First-principles data

When NaHS (sodium hydrosulfide) [P4/nmm] is calculated with HSE06+BSE, the lowest direct exciton binding energy is 0.996 eV, the lowest bright exciton energy is 3.335 eV, the photon energy at which the absorption coefficient reaches 10 μm⁻¹ is 3.192 eV, the reflectance at 589 nm is 10.90 % and the index of refraction n for 589 nm light is 1.985.
When InAg2SbO6 [P-1] is calculated with r2SCAN+rVV10, the formation enthalpy is -1.1 eV atom⁻¹.
When Bi2SnSc6Te3 [C2/m] is calculated with r2SCAN+rVV10, the n(Bi 6s) per atom summed over filled states is 1.7, the E_F-referenced center of mass of the occupied Bi 6s partial DOS is -11.54 eV, the n(Bi 6p) per atom summed over filled states is 4.0, the E_F-referenced center of mass of the occupied Bi 6p partial DOS is -2.97 eV, the n(Te 5s) per atom summed over filled states is 1.7 and the E_F-referenced center of mass of the occupied Te 5s partial DOS is -12.68 eV.
We ran r2SCAN on V4NiRh4 [I4/mmm] and found that its net magnetization is 0.0 μB per atom.
When PtAgF5 [C2/c] is calculated with r2SCAN, the density-of-states mass of conduction electrons is 6.2 m_0, the effective conduction band density of states (300 K) is 3.9e+20 cm⁻³, the energy separation to the next conduction band is 1.52 eV, the effective mass of a hole (m*_h) is 5.3 m_0, the m_h* (DOS) is 7.6 m_0 and the effective density of states in the valence band at 300 K is 5.3e+20 cm⁻³.
When Mg2BiTlO6 [R3] is calculated with r2SCAN shifted to the HSE06 gap, the long-wavelength refractive index is 2.22, the high-frequency dielectric constant is 4.93, the index of refraction n for 589 nm light is 2.44, the birefringence in the long-wavelength limit is 0.094, the Δn at 589 nm is 0.123 and the E_onset (direct absorption, α = 1/μm) is 2.22 eV.
Experiment gives InSb (F-43m) a formation enthalpy of -31 kJ/mol, or -0.16 eV/atom (298 K, thermochemical tables). When InSb (indium antimonide) is calculated with RPBE, the formation enthalpy is -0.2 eV atom⁻¹.
When La5Pd5Pt2 [C2/m] is calculated with r2SCAN, the optical dielectric constant (real part, 633 nm) is 0.36 and the imaginary part of the dielectric function at 633 nm is 15.
We ran r2SCAN on Sr2Au8Bi [C2/m] and found that its volume-normalized absorption cross section of a small nanosphere in water (400–700 nm) is 23 μm²/μm³ and its volume-normalized absorption cross section of a small nanosphere in water (700–1350 nm) is 4.7 μm²/μm³.
When SnAuMg2 [P4/mmm] is calculated with r2SCAN, the formation enthalpy is -0.3 eV atom⁻¹.
We ran r2SCAN on GaRhYCa [Amm2] and found that its Bader volume averaged over Ca sites is 14.7 Å³, its Bader volume averaged over Y sites is 18.2 Å³, its Bader volume averaged over Rh sites is 32.0 Å³ and its Bader volume averaged over Ga sites is 28.1 Å³.
When AlZn2O2N [Cmc21] (temperature: 300, grain: 20) is calculated with Boltzmann equation in PET-MAD, on a structure that the potential relaxed and DFT didn't, the mean phonon thermal conductivity κ_ph at 300 K and 20 nm grain size from the Boltzmann transport equation with a machine-learned interatomic potential is 4.78 W/(m·K).
We ran r2SCAN on Bi3TeO7 [C2221] and found that its n(Bi 6s) per atom summed over filled states is 1.8, its E_F-referenced center of mass of the occupied Bi 6s partial DOS is -9.65 eV, its n(Bi 6p) per atom summed over filled states is 1.3, its E_F-referenced center of mass of the occupied Bi 6p partial DOS is -5.07 eV, its n(Te 5s) per atom summed over filled states is 1.2 and its E_F-referenced center of mass of the occupied Te 5s partial DOS is -9.73 eV.
When Tm on K's site in K2ZrSi3O9 [P63/m] (in the growth that favours it most) is calculated with r2SCAN with HSE06 band edges (remark: further charges may be stable), the E_form (E_F at midgap) is 0.72 eV.
We ran r2SCAN on a solid solution of titanium in copper and found that its stacking fault energy of the pure metal is 51.1 mJ/m² and its solute-induced volume change ΔV per solute atom is 5.16 Å³.
We ran r2SCAN on RbHoO2 [R-3m] and found that its static k value is 14.
When VPbCsI6 [P1] is calculated with HSE06, the calculated band gap is 1.8 eV.
We ran r2SCAN+rVV10 on ZnCr2O4(100) covered by Ba2ZrO4(001) and found that its minimum distance across the interface d_min is 1.84 angstrom and its interface dipole Δ is -2.87 eV.
When Rh2Sr3O6 [R-3c] is calculated with r2SCAN, the 11 component of the elastic stiffness tensor in Voigt notation is 209 GPa, the 12 component of the elastic stiffness tensor in Voigt notation is 79.0 GPa, the 13 component of the elastic stiffness tensor in Voigt notation is 74.5 GPa, the 33 component of the elastic stiffness tensor in Voigt notation is 269 GPa, the 44 component of the elastic stiffness tensor in Voigt notation is 53.8 GPa and the 14 component of the elastic stiffness tensor in Voigt notation is 13.5 GPa.
We ran PET-OMat-S (machine-learned potential) on FeRe3 [P63/mmc] and found that its mean atomic volume is 14 Å³/atom.
When holes in the valence band of YBiP2O8 [I-4m2] is calculated with HSE06+SOC, the absolute Seebeck coefficient S(T = 900 K) at doping level N = 1e+18 cm⁻³ is 720 μV/K, the absolute Seebeck coefficient S(T = 900 K) at doping level N = 1e+19 cm⁻³ is 522 μV/K, the absolute Seebeck coefficient S(T = 900 K) at doping level N = 1e+20 cm⁻³ is 324 μV/K and the absolute Seebeck coefficient S(T = 900 K) at doping level N = 1e+21 cm⁻³ is 136 μV/K.
When Te vacancy in rock-salt PbTe [Fm-3m] (in the growth that favours it most) is calculated with r2SCAN+rVV10 with HSE06 band edges (remark: further charges may be stable), the defect formation energy of the +2 charge state for E_F at the valence band edge is -0.01 eV, the defect formation energy of the +1 charge state for E_F at the valence band edge is 0.73 eV and the defect formation energy of the 0 charge state for E_F at the valence band edge is 1.35 eV.
When InTe (indium monotelluride) [P63/mmc] is calculated with r2SCAN+rVV10, the E_exf is 14.5 meV/Å² and the E_exf (no vdW term) is 3.11 meV/Å².
We ran r2SCAN on Sn2Rh5Y [Immm] and found that its Y-4d N(E_F) per eV per Y atom is 0.23, its Rh-4d N(E_F) per eV per Rh atom is 1.11, its Sn-5s N(E_F) per eV per Sn atom is 0.050 and its Sn-5p N(E_F) per eV per Sn atom is 0.26.
When a random solid solution of Bi0.125Sc0.875VO4 [I41/amd] is calculated with r2SCAN, the formation enthalpy is -3.0 eV atom⁻¹.
We ran r2SCAN on Ni6Sc3P5 [Pmmn] and found that its density of states at the Fermi level is 0.54 per eV per atom.
We ran PBEsol on Ga2Cu2SeTe3 [Amm2] (remark: doubtful: it relaxed to a cell whose proportions differ from the given one's by over 8%) and found that its mean atomic volume is 26 Å³/atom.
We ran r2SCAN on RhMn2 [Cmcm] and found that its d(log moment)/d(log volume) is 0.65 and its bulk modulus B is 133 GPa.
When the (106) surface of BaMg2Sn2 [P4/nmm] is calculated with r2SCAN, the E_surf is 0.7 J m⁻².
When Al2AsP [P-4m2] is calculated with Boltzmann equation in r2SCAN, the relative coherence contribution to the lattice thermal conductivity at 300 K (BTE, r2SCAN) is 0.06 %, the ratio of largest to smallest principal lattice thermal conductivity at 300 K from the phonon Boltzmann equation at the r²SCAN level is 1.28, the lowest principal lattice thermal conductivity at 300 K from the phonon Boltzmann equation with r2SCAN force constants is 53.99 W/(m·K), the r2SCAN BTE mode-averaged phonon linewidth normalized by frequency at 300 K is 0.34 % and the orientationally averaged κ_lat at 300 K from r2SCAN is 64.2 W/(m·K).
When CoSrF4 [I41/a] is calculated with r2SCAN+U, the Bader volume averaged over Sr sites is 15.9 Å³, the Bader volume averaged over Co sites is 10.8 Å³ and the Bader volume averaged over F sites is 14.8 Å³.
When GaAuZr [P-6m2] is calculated with r2SCAN, the plasma frequency is 2.28 eV, the RMS Fermi velocity is 3.23 ×10⁵ m/s, the interconnect figure of merit ρλ is 40.0 ×10⁻¹⁶ Ω m², the lowest free-carrier plasma energy is 1.94 eV, the maximum plasma frequency is 2.44 eV and the ρ_0λ along the best axis is 36.9 ×10⁻¹⁶ Ω m².